First-principles data

We ran WC on Co3Al2Se6 in R3 (spins 120° order) and found that its net magnetization is 0.00 Bohr magnetons per atom.
When the (111) face of cubic Dy$_{4}$MgRh in F$\bar{4}$3m, #216 (3 Dy termination above Mg$_{3}$Rh) is calculated with r²SCAN, the workfunction is 3.41 eV.
We ran r2SCAN with HSE06 band edges on the point defect v$_{\mathrm{O}}$ in tetragonal Ba$_{3}$SiO$_{5}$ in I4/mcm, #140 (site 4c at 0 0 0) (remark: further charges may be stable) and found that its no. of unpaired e⁻ (charge +2) is 0.00, its no. of unpaired e⁻ (charge +1) is 1 and its no. of unpaired e⁻ (charge 0) is 0.00.
We ran HSE06 + spin-orbit coupling on electrons in MoP2 in Cmc21 and found that its thermoelectric power at 900 K and a carrier density of 1e+18 cm⁻³ is -2 uV/K, its thermoelectric power at 900 K and a carrier density of 1e+19 cm⁻³ is -2 uV/K, its thermoelectric power at 900 K and a carrier density of 1e+20 cm⁻³ is -4 uV/K and its thermoelectric power at 900 K and a carrier density of 1e+21 cm⁻³ is -24 uV/K.
When Cr9Si2O15(CH3)2(BO3) in P-1 is calculated with r2SCAN+U+rVV10, the volumetric mass density is 3.62 g/cm3 and the energy above the lowest-energy combination of other phases is 47 meV atom⁻¹.
When the (001) face of monoclinic GdBi$_{8}$Ge$_{7}$SbTe$_{19}$ in Cm, #8 is calculated with r2SCAN+rVV10, the surface energy σ is 0.16 J/m².
We ran HSE06 + spin-orbit coupling on the AlAs–Mg$_{0.8125}$Zn$_{0.1875}$S heterointerface on a (110) Ge substrate and found that its barrier height for holes going from the first layer to the second layer is 2.021 eV, its theoretical band gap of the first layer is 1.967 eV and its theoretical band gap of the second layer is 4.110 eV.
We ran r²SCAN on rhombohedral Hg$_{3}$S$_{2}$Se in R3m, #160 and found that its theoretical band gap is 0.00 eV.
When AgSnSbS4 in Imma is calculated with HSE06 + spin-orbit coupling, the intrinsic carrier concentration at 300 K is 7.3e+15 cm⁻³, the intrinsic carrier concentration at 600 K is 1.3e+18 cm⁻³ and the intrinsic carrier concentration at 900 K is 9.4e+18 cm⁻³.
We ran r²SCAN on Tl2CuCl2Br2 in I4/mmm (+1% biaxial strain in the (110) plane) and found that its electronic density of states near the Fermi level (within about 0.2 eV) is 0.491 states/eV per atom, its elastic strain energy is 0.778 meV atom⁻¹ and its average in-plane stress (σ$_{xx}$ + σ$_{yy}$)/2 (tensile > 0) is 0.528 GPa.
We ran r2SCAN+rVV10 on monoclinic Cs$_{2}$Cd$_{2}$Te$_{2}$Se in C2/m, #12 and found that its NN Cd–Se separation is 2.59 Å, its NN Cd–Te separation is 2.87 Å and its NN Cs–Se separation is 3.50 Å.
When conduction electrons in orthorhombic BaLa$_{2}$MgO$_{5}$ in Immm, #71 is calculated with HSE06 + spin-orbit coupling, the thermoelectric power at 600 K and a carrier density of 1e+18 cm⁻³ is -595 uV/K, the thermoelectric power at 600 K and a carrier density of 1e+19 cm⁻³ is -398 uV/K, the thermoelectric power at 600 K and a carrier density of 1e+20 cm⁻³ is -212 uV/K and the thermoelectric power at 600 K and a carrier density of 1e+21 cm⁻³ is -76 uV/K.
When orthorhombic antiperovskite Ba$_{3}$SiO is calculated with r2SCAN+rVV10, the α$_{V}$/3 at 300 K is 12.0 ×10⁻⁶ K⁻¹, the fully quasi-harmonic thermal expansion coefficient at 300 K is 12.8 ×10⁻⁶ K⁻¹, the average Gruneisen parameter at 300 K is 1.17, the isochoric temperature derivative of pressure at 300 K is 1.5 MPa/K, the volumetric expansion from zero-point vibrations relative to the static lattice is 0.43 % of volume and the average atomic volume at 300 K is 30.75 Å³/atom.
When C3H15Mo3N3S4 in P-1 is calculated with r2SCAN + spin-orbit coupling, the magnitude of the valence-band spin splitting is 0.00 meV, the coefficient α of the SOC-induced valence-band spin splitting is 0.00 eV Å, the conduction-electron spin splitting is 0.00 meV and the SOC-induced spin-splitting parameter α (conduction band) is 0.00 eV Å.
We ran r2SCAN+D3 on L12 CrPt3 in Pm-3m and found that its Cr spin moment is 3.04 Bohr magnetons and its Pt spin moment is 0.06 Bohr magnetons. Measurements on it find an ordered moment of 2.88 μB (for Cr, polarized neutron diffraction) and an ordered moment of 0.27 μB (Cu3Au type, for Pt, ordered state).
We ran r2SCAN+rVV10 on MoSTe/WSe$_{2}$ bilayer and found that its binding energy per unit area is 17.87 meV Å⁻², its interlayer separation is 3.741 Å and its interface dipole is -0.072 eV.